First-principles data

Compound & Symmetry & Case & lab value & Method & Calculated direct gap E_g,dir [eV] \\
\hline
cubic CdSe & F-43m, #216 & external pressure of 3 GPa & CdSe (zincblende, F-43m) at ambient pressure: band gap 1.7 eV (300 K) & r²SCAN & 1.134 \\
orthorhombic HfSi2O6 & C222, #21 & - & - & PBE0 & 7.679 \\
rock-salt BaSe & Fm-3m, #225 & biaxially strained by +1.5% in the (001) plane & unstrained BaSe (NaCl structure, Fm-3m): smallest direct gap 3.66 eV (2 K, at X) & MS2 & 2.510 \\
rock-salt PbSe & - & -2% [001] uniaxial strain & unstrained PbSe (rocksalt, Fm-3m): smallest direct gap 0.29 eV (300 K, direct) & GW (G0W0 from PBE) & 0.523 \\
BaAlGeH & P3m1 & - & - & BLYP & 0.972 \\
trigonal strontium cadmium antimonide (SrCd2Sb2) & P-3m1, #164 & at the lattice parameters of SrZn2Sb2 & - & MS2 & 0.716 \\
trigonal Cd6S5Se & P3m1, #156 & - & - & LDA & 0.572 \\
Bi2IBr & Cm & +4.5% shear strain between [100] and [010] & BiBr0.5I0.5 (alloy, C2/m): band gap 0.1 eV (77 K, laser ARPES on cleaved) & HSE06@PBE & 0.819 \\
rhombohedral ordered In0.5Al0.5P0.75As0.25 & R3m, #160 & - & - & HSE06 & 1.679 \\
rhombohedral silver bismuth sulfide (AgBiS2) & R-3m, #166 & - & - & HSEsol & 1.706 \\
rock-salt SrS & - & external pressure of 6 GPa & SrS (NaCl structure, Fm-3m) at ambient pressure: smallest direct gap 4.83 eV (2 K, at X) & r²SCAN & 3.175 \\
zinc oxide (ZnO) & - & external pressure of 8 GPa & ZnO (P63mc) at ambient pressure: band gap 3.4 eV (0 K) & HSE06@PBE & 2.691 \\
orthorhombic indium gallium aluminum phosphide (InGaAlP3) & Imm2, #44 & - & - & GGA-PBEsol & 1.422 \\
tetragonal ordered Mg0.5Cd0.5Se & P-4m2, #115 & - & - & PBE0@PBE & 3.108 \\
zinc-blende BeSe & - & biaxially strained by -2.25% in the (001) plane & unstrained BeSe (zincblende, F-43m): smallest direct gap 5.5 eV (direct gap at zone centre) & HSE06@PBE & 5.632 \\
α-MgH2 & - & +4.5% [001]/[100] shear strain & - & HSE06@PBE & 5.684 \\
tetragonal BeSO4 & I-4, #82 & - & - & GGA-PBE & 7.300 \\
B1 LiCl & - & biaxially strained by +3% in the (110) plane & unstrained LiCl (NaCl structure, Fm-3m): band gap 9.5 eV (approximate value) & GW (G0W0 from PBE) & 8.579 \\
rutile SnO2 & P42/mnm & -3% biaxial strain in the (001) plane & unstrained SnO2 (rutile, P42/mnm): band gap 3.7 eV & LDA (VWN) & 1.147 \\
trigonal calcium magnesium arsenide (CaMg2As2) & P-3m1, #164 & - & - & GGA-PBEsol & 1.583 \\
ScInN2 & P-4m2 & -1% biaxial strain in the (001) plane & - & optB88-vdW & 1.972 \\
cubic InB3N4 & P-43m, #215 & biaxially strained by +0.75% in the (001) plane & - & GW (G0W0 from PBE) & 4.421 \\
tetragonal ordered In0.5Al0.5P & P-4m2, #115 & - & In0.5Al0.5P (zincblende random alloy, F-43m): smallest direct gap 2.6 eV (film, low-temperature optical absorption) & GLLB-SC & 2.892 \\
barium tin oxide (BaSnO2) & - & 2D slab & - & HSE06 & 1.672 \\
SnSO4 & Pnma & sheet, 1 layer & - & HSE06@PBE & 5.617 \\
trigonal GaAl2AsP2 & P3m1, #156 & - & - & HSE06@PBE & 2.393 \\
trigonal BAlP2 & P3m1, #156 & - & - & GLLB-SC & 1.710 \\
tetragonal magnesium tantalum niobium oxide (MgTaNbO6) & P42nm, #102 & biaxially strained by +0.75% in the (001) plane & - & GGA-PBEsol & 2.499 \\
rutile-type ZnF2 & - & under biaxial strain of +3% in the (001) plane, other dimensions fixed & unstrained ZnF2 (P42/mnm): band gap 7.0 eV & HSE06@PBE & 6.097 \\
rhombohedral scandium indium gallium nitride (Sc3In2GaN6) & R3, #146 & - & - & GGA-PBEsol & 1.649 \\
zinc-blende ZnS & - & -1.5% [111] uniaxial strain & unstrained ZnS (zincblende, F-43m): band gap 3.8 eV (direct) & GLLB-SC & 3.698 \\
delafossite CuAlO2 & R-3m, #166 & biaxially strained by -2% in the (0001) plane & - & rSCAN & 2.855 \\